Calculated properties

[LDA] Na (Im-3m, no. 229): volume = 33.0 Å³/atom; vs observed: volume = 37.98 Å³/atom (78 K, diffraction)
[PBE] CoTa (Pmma, no. 51): density = 13.96 g/cm³, energy above competing phases = 115 meV/atom, cohesive energy = 6.72 eV/atom, states at Fermi level = 0.83 per eV per atom
[PBEsol with the coupling to phonons] ZnCu2Ti (Fm-3m, no. 225): Sommerfeld coefficient γ = 4.69 mJ/(mol K²)
[PET-OMat-S (machine-learned potential)] NbC (Cmcm): formation energy = -0.21 eV/atom; vs observed: NbC (cubic, Fm-3m): formation enthalpy = -141.4 kJ/mol (298 K)
[r2SCAN+rVV10] SrTlPS4 (Pnma, no. 62): formation energy = -1.09 eV/atom
[PBEsol] Rh3Ti (Pm-3m, no. 221): density = 10.79 g/cm³, mean distance to the nearest neighbour = 2.687 Å, lattice constant a = 3.800 Å, mean distance from the Rh site to its 12 nearest neighbours = 2.687 Å; vs observed: density = 10.51 g/cm³, a = 3.823 Å (73 to 80 at% Rh, annealed 1500 C)
[r²SCAN] VWS2Te2, sheet, +3% biaxial strain in its plane: largest spin moment on one atom = 0.863 μB
[r²SCAN] LiRbSiF6 (F-43m, no. 216): density = 3.24 g/cm³, energy above competing phases = 79 meV/atom, cohesive energy = 4.69 eV/atom
[r²SCAN] TaLi7O4F4 (I4/mmm, no. 139): density = 4.54 g/cm³, energy above competing phases = 26 meV/atom, cohesive energy = 5.03 eV/atom
[PET-OMAD-S (machine-learned potential)] D022 TaAl3 (I4/mmm), -1.2% biaxial strain in the (110) plane: energy relative to the unstrained cell = 4.202 meV/atom, mean in-plane stress, positive in tension = -3.753 GPa
[PBEsol] TiNiZn3SiO8 (R3m, no. 160): hole mass (harmonic mean over directions) = 1.852 m_e, shear modulus (Hill average) = 63.69 GPa, Young's modulus (Hill average) = 172.1 GPa, highest zone-centre vibration of the computed cell = 770.9 cm⁻¹, largest spin moment on one atom = 1.514 μB, energy of mixing from Ni4TiSiO8 and Zn4TiSiO8 in the F-43m structure = 0.664 meV/atom
[revPBE+D3] cubic SrCl2: volume = 29.4 Å³/atom; vs observed: volume = 28.30 Å³/atom (diffraction)
[PBE] vacancy-ordered double perovskite Cs2PbCl6 (Fm-3m), at 6 GPa (remark: doubtful): static dielectric constant = 6.2
[r²SCAN] Au2SrGe2 (I4/mmm, no. 139): volume = 21.4 Å³/atom; vs observed: volume = 21.05 Å³/atom (diffraction)
[PBE] Cu3Ni2 (C2/m, no. 12): formation energy = 0.03 eV/atom
[HSE06+D3] AgGe2P3 (Imm2, no. 44): volume = 20.1 Å³/atom